Simulation summary

| formula | space group | case | functional | remark | highest Γ-point phonon frequency [1/cm] | expt. |
|---|---|---|---|---|---|---|
| ZnCdAl2Br8 | P1 | on the lattice of ZnCdAl2Cl8 | SevenNet-l3i5+D3(BJ) (machine-learned potential) | without LO-TO splitting | 436 | - |
| tenorite (cupric oxide) | - | - | DFT-PBEsol | without LO-TO splitting | 541 | highest zone-centre phonon 625 cm⁻¹ (monoclinic (tenorite), powder, 300 K, Raman spectroscopy) |
| C6H14O5 | C2 | 4.5 GPa | rVV10 | without LO-TO splitting | 3190 | - |
| CsCOF3 | P21/c | - | DFT (r2SCAN) | without LO-TO splitting | 1591 | - |
| ordered Sn0.5Ge0.5C5 | P3m1 | - | DFT-PBEsol | without LO-TO splitting | 1250 | - |
| AgCu5 | P-62m | - | HISS | without LO-TO splitting | 211 | - |
| Ag2ZnO4 | I41/a | - | DFT-PBEsol | without LO-TO splitting | 597 | - |
| InAl6N7 | R3m | uniaxial strain ε = +0.5% along [0001] | DFT-PBEsol | without LO-TO splitting | 851 | - |
| AsF5 (arsenic pentafluoride) | P6_3/mmc | - | r2SCAN+rVV10 | without LO-TO splitting | 796 | - |
| BaAg2O3 | Pmmn | - | DFT (r2SCAN) | has imaginary modes; without LO-TO splitting | 528 | - |
| ordered In0.125Al0.875N | Cm | - | DFT (r2SCAN) | without LO-TO splitting | 759 | - |
| Hf3SiO8 | P-43m | - | DFT (r2SCAN) | without LO-TO splitting | 829 | - |
| CsSn2Cl5 | I4/mcm | - | r2SCAN+rVV10 | has imaginary modes; without LO-TO splitting | 258 | - |
| chalcopyrite zinc germanium arsenide | - | under biaxial strain of +3.6% in the (001) plane, other dimensions fixed | DFT-PBEsol | without LO-TO splitting | 245 | unstrained ZnGeAs2 (I-42d): highest zone-centre phonon 276 cm⁻¹ (room-temperature micro-Raman) |
| ZnMoO4 (zinc molybdate) | P2/c | under biaxial strain of -4.5% in the (100) plane, other dimensions fixed | hybrid DFT (HSE06) | without LO-TO splitting | 963 | unstrained ZnMoO4 (P2/c): highest zone-centre phonon 878 cm⁻¹ (powder, FT-Raman) |
| AgIn5Se8 | P-42m | - | DFT-PBEsol | without LO-TO splitting | 228 | - |
| NbCr7 | I4/mmm | - | hybrid DFT (HSE06) | without LO-TO splitting | 366 | - |
| Ga2AlAs3 | I-4m2 | - | DFT (r2SCAN) | without LO-TO splitting | 382 | - |
| Cu2MoO4 | Fd-3m | - | DFT (r2SCAN) | without LO-TO splitting | 738 | - |
| Co2RhNi3Mg6 | Immm | under biaxial strain of +2% in the (001) plane, other dimensions fixed | DFT (r2SCAN) | without LO-TO splitting | 326 | - |
| Hg3(BO3)2 (mercury(II) orthoborate) | R-3c | - | r2SCAN+rVV10 | without LO-TO splitting | 1323 | - |
| anatase titanium dioxide | - | uniaxial strain ε = +1.6% along [001] | GFN1-xTB (tight binding) | without LO-TO splitting | 540 | unstrained TiO2 (anatase, I41/amd): highest zone-centre phonon 639 cm⁻¹ (powder, Raman) |
| Sc2Co4SnGe | P4/nmm | - | DFT-PBEsol | without LO-TO splitting | 313 | - |
| VMo2Se2S4 | P3m1 | - | r2SCAN+U+rVV10 | without LO-TO splitting | 465 | - |